Simulation summary

Crystal	Symmetry	Case	Functional	Result	lab value
Ge1 Hf1 Te3	R-3, rhombohedral	-	a learned potential, which relaxed it where DFT didn't	V (MLIP-relaxed) 29.94 Å3/atom; E_form (relaxed and evaluated with an ML potential) -0.498 eV per atom; energy above hull (E_hull) from relaxation with only a machine learning interatomic potential 145 meV atom⁻¹	-
Mo1 S4 Sn1	Cm, monoclinic	two-dimensional crystal, 1 layer	LDA	energy of cleavage 0.4 J/m2	-
Ba1 N9 P1 Si5	Pmn21, orthorhombic	-	r2SCAN	average volume per atom 12 Å3/atom	-
goethite (FeO(OH))	Pnma	-	r2SCAN	magnetic moment per atom 0.0 μ_B/atom	-
Ti	Fm-3m, cubic	at 8 GPa	PBEsol	average volume per atom 16 Å3/atom	Ti (P63/mmc) at ambient pressure: volume = 17.66 Å³/atom (diffraction)
Co6 Ta1 Ti1	Amm2, orthorhombic	-	r2SCAN	ρ 10.09 g/cm3; atomization energy per atom 5.22 eV per atom; total DOS at the Fermi energy 0.505 per eV per atom	-
Cl6 In2 Ti1	Fm-3m, cubic	-	PBE	average volume per atom 28 Å3/atom	-
Ca4 Mn3 O7	R-3m, rhombohedral	-	r2SCAN+U	magnetic moment per atom 0.0 μ_B/atom	-
Ag1 Au2 Cs1 S2	Cmcm, orthorhombic	-	r2SCAN	clamped-ion permittivity ε_∞ computed with the r2SCAN functional 5.05	-
RbK2Li(SO4)2	P-3m1	-	r2SCAN	ε(0) 13	-
Br3 Ca1 I3 Mg2	P31m, trigonal	-	optB88-vdW	average volume per atom 33 Å3/atom	-
MoPt	Pmma	+0.75% biaxial strain in the (010) plane	MEAM (force field)	average volume per atom 15 Å3/atom	-